How well do first-principles methods describe beta-FeSe (P4/nmm)?

Bulk modulus: lab: 31 GPa (high-resolution neutron powder diffraction) | calculated: r2SCAN+rVV10 28.8 GPa
Lattice constant c: lab: 5.516 Å (powder, 300 K, synchrotron X-ray diffraction); 5.525 Å (tetragonal, PbO type, Se-deficient FeSe1-x); 5.52 Å (tetragonal P4/nmm, single crystal, 300 K, X-ray diffraction) | calculated: PBE+U 6.086 Å; r2SCAN+D4 5.559 Å; DFT (r2SCAN) 5.76 Å; MS2 5.868 Å; r2SCAN+D3 5.51 Å; r2SCAN+rVV10 5.496 Å; OFR2 5.857 Å; revTPSS 5.861 Å; vdW-DF2 5.923 Å